With r²SCAN+rVV10, we obtain for Sr2InAs2 (space group Cmc21) a theoretical energy band gap of 0.00 eV. Calculations on Mg<sub>4</sub>B<sub>6</sub>O<sub>13</sub> (space group I-43m) with hybrid DFT (HSE06) yield a theoretical energy band gap of 6.75 eV. Calculations on AgAuSnO<sub>2</sub> (space group C2/c) with B1WC yield a theoretical energy band gap of 1.51 eV. With hybrid DFT (HSE06), we obtain for SnPb<sub>3</sub>F<sub>4</sub>Br<sub>4</sub> (space group Cm) a theoretical energy band gap of 3.33 eV. With hybrid DFT (HSE06), we obtain for Rb<sub>2</sub>NiAs<sub>2</sub> (space group Cmcm) a theoretical energy band gap of 1.54 eV. With B3PW91, we obtain for ordered Zn<sub>0.125</sub>Hg<sub>0.875</sub>S<sub>0.125</sub>Se<sub>0.875</sub> (space group P3m1) a theoretical energy band gap of 0.38 eV. With r²SCAN+rVV10, we obtain for hexagonal Mg2Ni (space group P6222) (+0.75% shear strain between [11-20] and [1-100]) a theoretical energy band gap of 0.00 eV. With HSE06 with spin-orbit coupling, we obtain for Bi<sub>4</sub>GeTe<sub>7</sub> (space group P-3m1) a theoretical energy band gap of 0.00 eV. In the lab, Bi4GeTe7 (P-3m1) shows a band gap of 0.21 eV (powder, temperature dependence of resistivity in the intrinsic region).